At the r2SCAN meta-GGA level, Na6ZnS4 (P6_3mc) shows a calculated least direct gap of 2.75 eV. In experiments on it, the band gap is 3.47 eV (diffuse reflectance).
According to HSE06 hybrid DFT, LaCoPO (P4/nmm) has a sizes of the largest moments within atomic spheres (Co) of 0.82 μB. Experimentally, LaCoPO (P4/nmm) has an ordered moment of 0.295 μB (powder, for Co, dc magnetisation in the ferromagnetic phase).
According to r2SCAN meta-GGA, YSc2Rh9 (R-3m) has a unscreened plasma energy of free electrons of 4.00 eV, a least unscreened plasma energy over polarisations of 3.49 eV, a lowest plasmon of 9.93 eV, a plasmonic quality −ε1/ε2 at 633 nm of 0.40, a sunlight absorbed by an opaque piece of 31 % and a daylight through a 10 nm film of 16 %.
At the r2SCAN meta-GGA level, SnHfO3 (R3m) (starting from the R3c structure) shows a static dielectric constant of 21.7.